At the r2SCAN+U+rVV10 level, CoPO₃F·3H₂O (space group P-1) shows an elastic constant (C44) of 10.0 GPa, an elastic constant (C55) of 17.2 GPa, an elastic constant (C66) of 17.1 GPa, an elastic constant (C14) of -1.7 GPa, an elastic constant (C15) of 6.3 GPa and an elastic constant (C16) of -1.1 GPa.
At the r²SCAN level, CaYIr₆B₄ (space group Pmmm) shows a mean Bader basin volume (Ca) of 12.1 Å³, a mean Bader basin volume (Y) of 13.7 Å³, a mean Bader basin volume (Ir) of 17.8 Å³ and a mean Bader basin volume (B) of 6.7 Å³.
At the HISS level, La₄PdPSe₂ (space group P2/m) shows a volume of 28.2 Å³/atom.
According to HSE06 with spin–orbit coupling, negative charge carriers (e⁻) in SrO (space group Pm-3m) has a Seebeck coefficient at 300 K (doping 1e+18 per cm³) of -506 μV/K, a Seebeck coefficient at 300 K (doping 1e+19 per cm³) of -310 μV/K, a Seebeck coefficient at 300 K (doping 1e+20 per cm³) of -131 μV/K and a Seebeck coefficient at 300 K (doping 1e+21 per cm³) of -33 μV/K.
According to r²SCAN, Hf3Mo2Si3 (space group P63/mcm) has a formation energy of -0.72 eV/atom.
According to HSE06, CoO2H (space group R-3m) has a calculated band gap of 4.04 eV.
According to QSGW, baddeleyite-type HfO₂ (structure from r2SCAN relaxation) has a calculated least direct gap of 7.49 eV. When it is measured, the smallest direct gap is 5.61 eV (monoclinic, powder, 300 K, diffuse reflectance).
According to r²SCAN, ScPt₆Sn (space group P4/mmm) has a unscreened plasma energy of free electrons of 3.69 eV, a least unscreened plasma energy over polarisations of 3.64 eV, a lowest plasmon of 23.14 eV, a sunlight absorbed by an opaque piece of 42 %, a daylight through a 10 nm film of 15 % and a width of hyperbolic range of 0.00 eV.
According to HISS, WMoPtAl (space group F-43m) has a lowest optical phonon at the zone centre (negative if imaginary) of 134.8 cm⁻¹.
According to r2SCAN+rVV10, R3m BaTiO3(11-20) on Fddd Sc2Se3(001) has a work of separation of 1.35 J/m², a shortest distance across of 1.92 Å and an interface dipole of -0.43 eV.
At the r2SCAN+rVV10 level, Cs2TiCl6 (space group Fm-3m) (at 300 K) shows a frequency below which heat is carried (50%) of 28 cm-1 and a frequency below which heat is carried (90%) of 85 cm-1.
At the r²SCAN level, La2PdPt3In2 (space group P3m1) shows a field gradient Vzz (Pd) of 1.17 ×10²¹ V/m², a field gradient's asymmetry (Pd) of 0.00, a quadrupole coupling size (Pd) of 18.7 MHz and a highest NQR line (Pd) of 5.62 MHz.